Compound & Symmetry & System & Method & Remark & Result & experiment \\
\hline
wurtzite ZnO & P63mc & Ag on Zn's site next to Li on Zn's site & hybrid DFT (HSE06) & Li_Zn probably holds its hole too weakly here & complex binding energy (Fermi level in the middle of the gap, isolated defects minus complex) 0.06 eV; complex binding energy (Fermi level at the conduction band minimum, isolated defects minus complex) -0.43 eV & - \\
Ag3AsO4 & P-43n & at 8 GPa & PET-MAD-S 1.6 (machine-learned potential) & - & mean atomic volume 13.4 A^3/atom & Ag3AsO4 (P-43n) at ambient pressure: volume = 14.31 Å³/atom (diffraction) \\